{"formula": "ZnAlON", "sg": "Pmc21", "xc": "r2SCAN + spin-orbit coupling", "b-axis Seebeck coefficient αb (undoped, T = 900 K) [μV K⁻¹]": -944, "c-axis Seebeck coefficient αc (undoped, T = 900 K) [μV K⁻¹]": -807}
{"formula": "RuMo2S4", "sg": "P-1", "xc": "r²SCAN", "bulk/shear modulus ratio": 1.49, "longitudinal acoustic velocity [km/s]": 4.45, "transverse wave speed cT [km/s]": 2.65, "Debye-averaged speed of sound [km/s]": 2.94, "Debye temperature θD [K]": 324, "lower limit of lattice thermal conductivity [W m⁻¹ K⁻¹]": 0.75}
{"formula": "HgMn3S2Te2", "sg": "R3m", "xc": "r²SCAN", "total magnetic moment per atom [Bohr magnetons per atom]": 1.87}
{"formula": "Ca3(BO3)2", "sg": "Pnnm", "experiment": "Ca3(BO3)2 (R-3c): volume = 11.60 Å³/atom (diffraction)", "xc": "r²SCAN", "atomic volume [Å³/atom]": 12.4}
{"formula": "Hf3Pt2Al4", "sg": "C2/m", "xc": "r²SCAN", "calculated band gap with SOC [eV]": 0.00}
{"formula": "In2AlSb3", "sg": "Pmmn", "xc": "r²SCAN", "density of states within about 0.4 eV of the Fermi energy [states/eV per atom]": 0.315}
{"formula": "Gd0.875Y0.125VO4", "sg": "I41/amd", "case": "random substitutional alloy", "xc": "r²SCAN", "energy of mixing [meV/atom]": 0.3, "interaction parameter Ω [eV per shared site]": 0.016, "density [g/cm³]": 5.33, "excess volume relative to Vegard's law [%]": 0.0}
{"formula": "K3InF7", "sg": "Cm", "xc": "r²SCAN", "calculated min. direct gap [eV]": 1.62}
{"formula": "V2S5", "sg": "P21/m", "xc": "PET-MAD-S 1.6+D3(BJ) (machine-learned potential)", "formation enthalpy [eV/atom]": -0.71}
{"formula": "monoclinic LaTaO4", "case": "antisite Ta on the La sublattice (Ta(La))", "xc": "HSE06", "remark": "further charges may be stable", "(+/2+) double donor level above the valence band [eV]": 4.44, "(+/2+) double donor level below the conduction band [eV]": 0.58}
{"formula": "SrAl4O7", "sg": "C2/c", "experiment": "SrAl4O7 (C2/c): optical gap = 5.11 eV (powder, doped with 15% Dy3+, combustion synthesis, UV absorption)", "xc": "DD-RSH-CAM with spin-orbit coupling", "calculated band-gap energy [eV]": 8.05}
{"formula": "P42/mnm MnF2(110) on F-43m BeTe(110)", "xc": "r2SCAN+rVV10 with HSE06 band edges", "band offset VBM(MnF2) − VBM(BeTe) [eV]": -2.53, "band offset CBM(MnF2) − CBM(BeTe) [eV]": -0.0916}
{"formula": "Zr2N2S", "sg": "P-3m1", "experiment": "a = 3.605, c = 6.421 Å (powder, diffraction)", "xc": "r²SCAN", "unit-cell parameter a [Å]": 3.619, "lattice parameter c [Å]": 6.438, "density [g/cm³]": 5.515, "mean nearest-neighbor separation [Å]": 2.275, "d_min(Zr–first shell) [Å]": 2.137, "longest Zr–X distance (X = first-shell neighbor) [Å]": 2.179}
{"formula": "Mg3Ag4In2Ga2", "sg": "P-3m1", "xc": "r²SCAN", "plasma frequency [eV]": 6.64, "√⟨v_F²⟩ [×10⁵ m/s]": 10.2, "λ × ρ0 [×10⁻¹⁶ Ω m²]": 11.7, "plasma frequency along the direction where it is lowest [eV]": 6.54, "largest principal value of ωp [eV]": 6.69, "ρ0λ along the best axis [×10⁻¹⁶ Ω m²]": 11.6}
{"formula": "Ca2FeIr4Ge3", "sg": "P-4m2", "case": "neutral native Ge interstitial (Ge(i)), 30-site supercell, all Δμ = 0 relative to the elemental phases", "xc": "optPBE-vdW", "remark": "not the ground state; doubtful: it includes the strain energy of another functional's geometry", "formation energy E_f [eV]": 2.12}
{"formula": "PtCrNbO6", "sg": "P312", "xc": "r²SCAN", "total magnetic moment per atom [Bohr magnetons per atom]": 0.00}